1. SrAlSi (P63/mmc): r2SCAN meta-GGA average Bader volume of Sr 20.4 Å3, average Bader volume of Al 15.3 Å3, average Bader volume of Si 39.0 Å3
2. BaZnSnS4 (Fdd2): HSE06 hybrid DFT electronic contribution to the dielectric constant 4.73, real part of the refractive index 2.18, refractive index anisotropy (Δn) 0.195, below-gap reflectance 0.137, electronic dipole polarizability 24.6 Å³ per formula unit
3. Cd2Zn5Te7 (R3m): MACE-MPA-0 (machine-learned potential) lowest zone-center optical phonon frequency (negative if imaginary) 17.75 cm^-1
4. (110)-oriented ScHfZn2 surface (P4/mmm), 9.2 Å film: MS1 calculated band gap Eg 0.00 eV
5. Ba2PtSe (R-3m): DFT (PBEsol) total (electronic + ionic) dielectric constant 17.2
6. GeTe(100) (Fm-3m)/PbSe(100) (Fm-3m): r2SCAN+rVV10 ideal work of separation 0.604 J m-2, minimum distance across the interface d_min 2.88 Å
7. VN (I41md): DFT (PBEsol) elastic stiffness constant C44 267.9 GPa, Voigt-Reuss-Hill Poisson ratio ν_VRH 0.180, vL (polycrystal) 10.83 km s⁻¹, transverse elastic wave velocity in the polycrystal 6.761 km s⁻¹, Debye temperature from elastic wave velocities 1094 K [measured: VN (Fm-3m): Poisson's ratio 0.256 (film, VRH average of measured elastic constants); VN (NaCl type, Fm-3m): Debye temperature 527 K (298 K, diffraction, X-ray Debye-Waller factors)]
8. Ba2NdCu3O6 (P4/mmm): r2SCAN+U barium electric field gradient (Vzz) 14.1 ×10²¹ V/m², Ba quadrupolar asymmetry parameter ηQ 0.00, modulus of the barium nuclear quadrupole coupling e²Qq/h 80.3 MHz, highest Ba NQR frequency 40.1 MHz
9. C14H16N4S2Si (P-1): HSE06 hybrid DFT calculated Eg^dir 3.48 eV, calculated energy gap including spin-orbit interaction 3.38 eV
10. Zn2TeS (Cm): r2SCAN meta-GGA energy above hull (E_hull) 50 meV atom⁻¹, cohesion energy 2.77 eV/atom, density 5.08 g/cm³, E_form (SOC) -0.720 eV/atom
11. Li2Pt(OH)6 (P21/c): r2SCAN meta-GGA hole effective mass at 2° from the a axis 10 m0, b-axis hole effective mass 16 m0, valence-band hole effective mass at an angle of 2° to the reciprocal axis c* 33 m0
12. Zr7In (Fm-3m): r2SCAN meta-GGA reflectance dip wavelength 420 nm, reflectance at the local minimum of the reflection spectrum 49 %